Within DFT-r2SCAN, silver platinum fluoride (AgPtF6) (space group #15) is found to have a formation energy of -1.5 eV per atom.
Within DFT-r2SCAN, strontium cadmium arsenide (Sr2CdAs2) (space group #36) is found to have a formation energy of -1.2 eV per atom.
Within r2SCAN+U, Mn7O6F2 (space group #44) is found to have a formation energy of -2.1 eV per atom.
K2PbO2F2 (space group #139) was studied in DFT-r2SCAN, where its formation energy equals -2.0 eV per atom.
Within rev-vdW-DF2, Hf2Te3I (space group P3m1) is found to have a formation energy of -0.8 eV per atom.
Within r2SCAN+rVV10, MnPS4 (space group P-1) is found to have a formation energy of -0.5 eV per atom.
Within PBE+D3(BJ), rock-salt BaS is found to have a formation energy of -2.2 eV per atom. Experiment gives BaS (Fm-3m) a formation enthalpy of -460 kJ/mol (298 K, tabulated standard enthalpy).
BaBe2S3 (space group Cmcm) was studied in r2SCAN+rVV10, where its formation energy equals -1.6 eV per atom.
Within rev-vdW-DF2, Zr2BCl2 (space group R-3m) is found to have a formation energy of -1.5 eV per atom.
Within r2SCAN+U, MnP2O7 (space group #205) is found to have a formation energy of -2.2 eV per atom.
Within r2SCAN+rVV10, Ti2O2N (space group #164) is found to have a formation energy of -2.7 eV per atom.
indium uranium oxide (In2UO6) (space group #162) was studied in DFT-r2SCAN, where its formation energy equals -2.4 eV per atom.
manganese vanadium oxide (Mn2VO4) (space group #74) was studied in r2SCAN+U, where its formation energy equals -2.2 eV per atom.
Within DFT-r2SCAN, SrAlSbTe4 (space group #40) is found to have a formation energy of -0.8 eV per atom.
sodium niobium nitride (NaNbN2) (space group #62) was studied in r2SCAN+rVV10, where its formation energy equals -1.0 eV per atom.
Within DFT-PBEsol, scandium magnesium tin carbide (Sc2Mg5Sn2C) (space group #166) is found to have a formation energy of -0.3 eV per atom.
CdSb2Br2 (space group #164) was studied in rev-vdW-DF2, where its formation energy equals -0.5 eV per atom.
Within DFT-r2SCAN, the La-Pd-Pt compound LaPd3Pt2 (space group #38) is found to have a formation energy of -0.7 eV per atom.
Within r2SCAN+D4, Sc3AsO6 (space group #147) is found to have a formation energy of -3.2 eV per atom.
Within r2SCAN+rVV10, potassium vanadium tungsten oxide (KVWO6) (space group #8) is found to have a formation energy of -2.4 eV per atom.
rubidium platinum chromium fluoride (RbPtCrF6) (space group #216) was studied in r2SCAN+U, where its formation energy equals -2.3 eV per atom.
ThFe2SiC (space group #63) was studied in DFT-r2SCAN, where its formation energy equals -0.4 eV per atom.
Ni2O2F (space group #2) was studied in DFT-r2SCAN, where its formation energy equals -1.4 eV per atom.
Within r2SCAN+rVV10, sodium thallium chloride (NaTlCl3) (space group #146) is found to have a formation energy of -1.5 eV per atom.
Within r2SCAN+rVV10, Lu4PNCl4 (space group P-3m1) is found to have a formation energy of -2.2 eV per atom.
sodium dysprosium chloride (Na3Dy5Cl18) (space group #143) was studied in DFT-r2SCAN, where its formation energy equals -2.5 eV per atom.
Within DFT-r2SCAN, yttrium magnesium hydride (Y5Mg3H8) (space group #123) is found to have a formation energy of -0.6 eV per atom.
Within DFT-r2SCAN, potassium lanthanum cadmium oxide (KLaCd2O4) (space group #164) is found to have a formation energy of -2.0 eV per atom.
Within DFT-PBEsol, HfWTiC (space group P-6m2) is found to have a formation energy of -0.2 eV per atom.
Within DFT-r2SCAN, Cu2HgO4 (space group I41/a) is found to have a formation energy of -0.6 eV per atom.
Within r2SCAN+rVV10, Sr(NO3)2 (space group #205) is found to have a formation energy of -1.2 eV per atom. In experiments on it, the formation enthalpy is -978.2 kJ/mol (298 K).
Within DFT-PBE, vanadium tungsten sulfide (VWS4) (space group #187) (remark: doubtful: it includes the strain energy of another functional's geometry) is found to have a formation energy of -0.9 eV per atom.